Calculated properties

Task: estimate the PBEsol+DMFT at 600 K with U = 7.2 eV and a fixed double counting, paramagnetic result for NiPd8In3 (Fmmm) (u: 7.2, double counting: fixed, kelvin: 600).
Answer: paramagnet's gap by DMFT 0.0 eV, paramagnet's largest lasting local moment along one axis by DMFT 0.60 μB and largest instantaneous local moment along one axis by DMFT 1.06 μB

Task: estimate the r2SCAN+DMFT at 600 K with a fixed double counting, paramagnetic result for monoclinic PtCa2Si2 (C2/m, no. 12).
Answer: paramagnet's gap by DMFT 0.0 eV, mass enhancement by DMFT 1.01, electronic heat capacity coefficient γ by DMFT, per formula unit 3.9 mJ/(mol K²), instantaneous local moment by DMFT 0.803 μB and lasting local moment by DMFT 0.00 μB

Q: What does PBEsol+DMFT at 600 K with a fixed double counting, paramagnetic give for tetragonal V3Ti2H (I-4m2, no. 119) (double counting: fixed, bands: pbesol, kelvin: 600)?
A: The paramagnet's gap by DMFT is 0.0 eV, the mass enhancement by DMFT is 1.34, the electronic heat capacity coefficient γ by DMFT, per formula unit is 27.5 mJ/(mol K²), the paramagnet's largest lasting local moment along one axis by DMFT is 0.50 μB and the largest instantaneous local moment along one axis by DMFT is 1.99 μB.

Q: What does r2SCAN+DMFT at 600 K with a fixed double counting, paramagnetic give for hexagonal Ru4Co3Ta (P-6m2, no. 187) (double counting: fixed, bands: r2scan, kelvin: 600)?
A: The paramagnet's gap by DMFT is 0.0 eV, the mass enhancement by DMFT is 1.40, the electronic heat capacity coefficient γ by DMFT, per formula unit is 25.5 mJ/(mol K²), the paramagnet's largest lasting local moment along one axis by DMFT is 0.30 μB and the largest instantaneous local moment along one axis by DMFT is 1.55 μB.

Q: What does PBEsol+DMFT at 600 K with J = 0.88 eV and a fixed double counting, paramagnetic give for hexagonal Mn3TiScGe (P6_3mc, no. 186) (j: 0.88, double counting: fixed, bands: pbesol, kelvin: 600)?
A: The paramagnet's gap by DMFT is 0.0 eV, the mass enhancement by DMFT is 1.86, the electronic heat capacity coefficient γ by DMFT, per formula unit is 21.9 mJ/(mol K²), the paramagnet's largest lasting local moment along one axis by DMFT is 0.83 μB and the largest instantaneous local moment along one axis by DMFT is 2.25 μB.

Q: What does r2SCAN+DMFT at 600 K with a fixed double counting, paramagnetic give for tetragonal CuPd4Ni4 (I4/mmm, no. 139) (double counting: fixed, bands: r2scan, kelvin: 600)?
A: The paramagnet's gap by DMFT is 0.0 eV.

Q: What does r2SCAN+DMFT at 600 K with a fixed double counting, paramagnetic give for tetragonal Ga3Pt6CoLi2 (I4/mmm, no. 139) (double counting: fixed, bands: r2scan, kelvin: 600)?
A: The paramagnet's gap by DMFT is 0.0 eV, the paramagnet's largest lasting local moment along one axis by DMFT is 1.39 μB and the largest instantaneous local moment along one axis by DMFT is 1.76 μB.

Q: What does PBEsol+DMFT at 600 K with a fixed double counting, paramagnetic give for Pd5Te2 (C2/m)?
A: The paramagnet's gap by DMFT is 0.0 eV, the mass enhancement by DMFT is 1.05, the electronic heat capacity coefficient γ by DMFT, per formula unit is 8.9 mJ/(mol K²), the largest instantaneous local moment along one axis by DMFT is 0.67 μB and the paramagnet's largest lasting local moment along one axis by DMFT is 0.02 μB.

Q: What does r2SCAN+DMFT at 600 K with a fixed double counting, paramagnetic give for B2 BeTi?
A: The paramagnet's gap by DMFT is 0.0 eV, the mass enhancement by DMFT is 1.17 and the instantaneous local moment by DMFT is 1.675 μB.

Q: What does PBEsol+DMFT at 600 K, paramagnetic give for orthorhombic NiYO3 (Pnma, no. 62) (double counting: following, bands: pbesol, kelvin: 600)?
A: The paramagnet's gap by DMFT is 0.9 eV, the paramagnet's largest lasting local moment along one axis by DMFT is 1.58 μB and the largest instantaneous local moment along one axis by DMFT is 1.74 μB.

Task: estimate the PBEsol+DMFT at 600 K with a fixed double counting, paramagnetic result for La2Ni (C2/m).
Answer: paramagnet's gap by DMFT 0.0 eV, mass enhancement by DMFT 1.10, electronic heat capacity coefficient γ by DMFT, per formula unit 8.9 mJ/(mol K²), largest instantaneous local moment along one axis by DMFT 1.02 μB and paramagnet's largest lasting local moment along one axis by DMFT 0.00 μB

Task: estimate the r2SCAN+DMFT at 600 K with a fixed double counting, paramagnetic result for oP10-FeB4.
Answer: paramagnet's gap by DMFT 0.0 eV, mass enhancement by DMFT 1.17, instantaneous local moment by DMFT 1.571 μB and lasting local moment by DMFT 0.12 μB
Experiment gives it a band gap of 0 eV (a metal, no gap).

Q: What does r2SCAN+DMFT at 600 K, paramagnetic give for Mn2GaN (P63/mmc) (double counting: following, bands: r2scan, kelvin: 600)?
A: The paramagnet's gap by DMFT is 0.0 eV, the paramagnet's largest lasting local moment along one axis by DMFT is 1.25 μB and the largest instantaneous local moment along one axis by DMFT is 2.30 μB.

Q: What does PBEsol+DMFT at 600 K with a fixed double counting, paramagnetic give for rhombohedral PdNi (R-3m, no. 166) (double counting: fixed, kelvin: 600)?
A: The paramagnet's gap by DMFT is 0.0 eV, the mass enhancement by DMFT is 2.60, the electronic heat capacity coefficient γ by DMFT, per formula unit is 36.9 mJ/(mol K²), the paramagnet's largest lasting local moment along one axis by DMFT is 0.60 μB and the largest instantaneous local moment along one axis by DMFT is 1.06 μB.